Calculated properties

We ran DFT-r2SCAN on Mn2FeB2 in Cmmm and found that its field gradient Vzz (Mn) is 1.07 ×10²¹ V/m², its field gradient's asymmetry (Mn) is 0.37, its quadrupole coupling size (Mn) is 8.52 MHz, its highest NQR line (Mn) is 2.49 MHz, its field gradient Vzz (Fe) is -2.20 ×10²¹ V/m² and its field gradient's asymmetry (Fe) is 0.30.

When MgI2 on SbI3 is calculated with r2SCAN+rVV10 with HSE06 band edges (remark: this method failed a lab check: barrier for holes), the hole barrier from the lower sheet into the upper is 0.304 eV.

We ran DFT-r2SCAN on SmTiGe in I4/mmm and found that its volume is 22.1 Å³/atom. As measured, SmTiGe (I4/mmm) has a volume of 21.49 Å³/atom (diffraction).

When CrRh4CuAl2 in P4/mmm is calculated with DFT-r2SCAN (remark: metallic, and in good metals electrons carry most of the heat), the bulk over shear modulus is 2.20, the longitudinal sound speed is 6.10 km/s, the transverse sound speed is 3.24 km/s, the mean sound speed is 3.62 km/s, the Debye temperature is 457 K and the minimum lattice thermal conductivity is 1.3 W/(m K).

We ran DFT-r2SCAN on KHAs2O6 in P2_1/c and found that its shear modulus is 19.9 GPa, its Young's modulus is 51.3 GPa, its Poisson ratio is 0.29, its density is 3.53 g/cm³, its hydrostatic bulk modulus is 37.5 GPa and its universal anisotropy index is 1.6.

We ran DFT-PBEsol on MoTi3C2Si2 in Pmm2 and found that its volume is 13.2 Å³/atom.

When K2CoF2Br2 in C2/m (under biaxial strain of -1% in the (001) plane) is calculated with DFT-HSE06, the longest distance from F to its first shell of neighbours is 1.920 Å and the strain normal to the (001) plane is 0.929 %.

We ran r2SCAN+rVV10 on C15H6CuN7S in Pmn2_1 and found that its bulk over shear modulus is 2.15, its longitudinal sound speed is 3.98 km/s, its transverse sound speed is 2.13 km/s, its mean sound speed is 2.38 km/s, its Debye temperature is 309 K and its minimum lattice thermal conductivity is 0.87 W/(m K).